First-principles data

When LaFe2Ge2 (space group I4/mmm, no. 139) is calculated with PBEsol, the shear modulus is 64 GPa and the Young's modulus is 164 GPa.
We ran r2SCAN+rVV10 on CdBeTe2 (space group Pmc21, no. 26) and found that its shear modulus is 22.8 GPa, its Young's modulus is 59.3 GPa, its Poisson ratio is 0.30, its density is 5.59 g/cm³, its hydrostatic bulk modulus is 49.8 GPa and its universal anisotropy index is 0.26.
When Cu2CdO4 (space group I41/a, no. 88) is calculated with r2SCAN+U, the shear modulus is 56 GPa and the Young's modulus is 149 GPa.
When 9R Cu is calculated with r2SCAN, the shear modulus is 57.2 GPa, the Young's modulus is 154 GPa, the Poisson ratio is 0.34, the density is 9.22 g/cm³, the hydrostatic bulk modulus is 164 GPa and the universal anisotropy index is 0.48. In experiments on Cu (Fm-3m), the shear modulus is 48.3 GPa (293 K, 99.9% purity), the density is 8.93 g/cm³ (wire) and the bulk modulus is 137 GPa. In experiments on Cu (fcc, Fm-3m), the Young's modulus is 125 GPa (298 K) and the Poisson's ratio is 0.35 (293 K).
When CaNd6Sc7Te14 (space group R-3, no. 148) is calculated with r2SCAN, the shear modulus is 28 GPa and the Young's modulus is 72 GPa.
We ran r2SCAN on NaPr2RuO6 (space group P21/c, no. 14) and found that its shear modulus is 59.7 GPa, its Young's modulus is 154 GPa, its Poisson ratio is 0.29, its density is 6.36 g/cm³, its hydrostatic bulk modulus is 123 GPa and its universal anisotropy index is 0.25.
We ran r2SCAN+U on Ba3FeSn2O9 (space group P-3m1) and found that its shear modulus is 82.7 GPa, its Young's modulus is 210 GPa, its Poisson ratio is 0.27, its density is 6.92 g/cm³, its hydrostatic bulk modulus is 149 GPa and its universal anisotropy index is 0.30.
We ran r2SCAN on Y4Mg2C (space group Cmmm, no. 65) and found that its shear modulus is 41.5 GPa, its Young's modulus is 99.9 GPa, its Poisson ratio is 0.20, its density is 3.82 g/cm³, its hydrostatic bulk modulus is 55.7 GPa and its universal anisotropy index is 0.33.
When Sc4ZrN5 (space group I4/mmm, no. 139) is calculated with r2SCAN, the shear modulus is 174 GPa and the Young's modulus is 414 GPa.
We ran r2SCAN on Nb2CoRh5 (space group Amm2) and found that its shear modulus is 123 GPa, its Young's modulus is 317 GPa, its Poisson ratio is 0.29, its density is 11.1 g/cm³, its hydrostatic bulk modulus is 255 GPa and its universal anisotropy index is 0.11.
We ran r2SCAN on TiNi2Al3 (space group P4/mmm, no. 123) and found that its shear modulus is 85.9 GPa, its Young's modulus is 217 GPa, its Poisson ratio is 0.26, its density is 5.18 g/cm³ and its hydrostatic bulk modulus is 150 GPa.
When HfZr2Ni3PdAs4 (space group Pm, no. 6) is calculated with r2SCAN, the shear modulus is 65.1 GPa, the Young's modulus is 169 GPa, the Poisson ratio is 0.30, the density is 8.63 g/cm³, the hydrostatic bulk modulus is 140 GPa and the universal anisotropy index is 0.16.
We ran r2SCAN on ZnAl (space group Cm, no. 8) and found that its shear modulus is 31.6 GPa, its Young's modulus is 84.7 GPa, its Poisson ratio is 0.34, its density is 5.02 g/cm³, its hydrostatic bulk modulus is 89.0 GPa and its universal anisotropy index is 1.2.
When SrBe2P2 (space group P-3m1, no. 164) is calculated with r2SCAN+rVV10, the shear modulus is 60 GPa and the Young's modulus is 143 GPa.
When Y3TaPt12 (space group P4/mmm) is calculated with r2SCAN, the shear modulus is 87.5 GPa, the Young's modulus is 230 GPa, the Poisson ratio is 0.31, the density is 17.2 g/cm³, the hydrostatic bulk modulus is 204 GPa and the universal anisotropy index is 0.28.
We ran r2SCAN on CaZnGeO4 (space group Cmcm, no. 63) and found that its shear modulus is 41.0 GPa, its Young's modulus is 110 GPa, its Poisson ratio is 0.35, its density is 4.49 g/cm³, its hydrostatic bulk modulus is 118 GPa and its universal anisotropy index is 2.5.
When K2SbB3O8 (space group P21/c) is calculated with r2SCAN, the shear modulus is 37.8 GPa, the Young's modulus is 93.1 GPa, the Poisson ratio is 0.23, the density is 3.42 g/cm³, the hydrostatic bulk modulus is 53.4 GPa and the universal anisotropy index is 1.5.
We ran r2SCAN on SrWN3 (space group C2/m, no. 12) and found that its shear modulus is 44 GPa and its Young's modulus is 115 GPa.
We ran r2SCAN+rVV10 on AgCu2AsTe4 (space group I-42m, no. 121) and found that its shear modulus is 18.7 GPa, its Young's modulus is 50.5 GPa, its Poisson ratio is 0.35, its density is 6.18 g/cm³, its hydrostatic bulk modulus is 55.7 GPa and its universal anisotropy index is 0.97.
We ran r2SCAN on MnFeCo2 (space group P4/mmm, no. 123) and found that its shear modulus is 119 GPa, its Young's modulus is 295 GPa, its Poisson ratio is 0.24, its density is 8.22 g/cm³, its hydrostatic bulk modulus is 190 GPa and its universal anisotropy index is 0.40.
We ran r2SCAN on CaCuIn2 (space group Cmcm, no. 63) and found that its shear modulus is 36.4 GPa, its Young's modulus is 90.2 GPa, its Poisson ratio is 0.24, its density is 6.26 g/cm³, its hydrostatic bulk modulus is 56.9 GPa and its universal anisotropy index is 0.36.
We ran r2SCAN+U on Mg2FeTaO6 (space group R3) and found that its shear modulus is 90.3 GPa, its Young's modulus is 232 GPa, its Poisson ratio is 0.28, its density is 5.98 g/cm³, its hydrostatic bulk modulus is 179 GPa and its universal anisotropy index is 0.18.
When Co3Si (space group Cmcm, no. 63) is calculated with r2SCAN, the shear modulus is 110 GPa, the Young's modulus is 284 GPa, the Poisson ratio is 0.29, the density is 8.11 g/cm³, the hydrostatic bulk modulus is 225 GPa and the universal anisotropy index is 0.94.
We ran r2SCAN on GeSi2P4 (space group P-42m, no. 111) and found that its shear modulus is 55.8 GPa, its Young's modulus is 133 GPa, its Poisson ratio is 0.20, its density is 3.11 g/cm³, its hydrostatic bulk modulus is 73.0 GPa and its universal anisotropy index is 0.38.
When Ni5GaAl2 (space group Cmmm) is calculated with r2SCAN, the shear modulus is 83.5 GPa, the Young's modulus is 218 GPa, the Poisson ratio is 0.31, the density is 7.61 g/cm³, the hydrostatic bulk modulus is 189 GPa and the universal anisotropy index is 1.1.
We ran r2SCAN on TaWMo (space group I4mm, no. 107) and found that its shear modulus is 125 GPa, its Young's modulus is 324 GPa, its Poisson ratio is 0.30, its density is 15.6 g/cm³, its hydrostatic bulk modulus is 267 GPa and its universal anisotropy index is 0.09.
We ran r2SCAN on HfZr3Tl2C2 (space group P3m1) and found that its shear modulus is 85 GPa and its Young's modulus is 208 GPa.
When Mn2Pt (space group Immm, no. 71) is calculated with r2SCAN, the shear modulus is 75 GPa and the Young's modulus is 192 GPa.
We ran r2SCAN+rVV10 on ZnGe4(AsO4)6 (space group R-3) and found that its shear modulus is 52 GPa and its Young's modulus is 130 GPa.
When Hf2Ni3Zn (space group P4mm, no. 99) is calculated with r2SCAN, the shear modulus is 57.4 GPa, the Young's modulus is 154 GPa, the Poisson ratio is 0.34, the density is 11.4 g/cm³, the hydrostatic bulk modulus is 158 GPa and the universal anisotropy index is 1.1.
We ran r2SCAN on Ta5Mo4Au (space group P4/mmm, no. 123) and found that its shear modulus is 68.5 GPa, its Young's modulus is 187 GPa, its Poisson ratio is 0.36, its density is 14.6 g/cm³, its hydrostatic bulk modulus is 229 GPa and its universal anisotropy index is 0.24.
When W2GeSi3 (space group P4/nmm, no. 129) is calculated with r2SCAN, the shear modulus is 194 GPa and the Young's modulus is 450 GPa.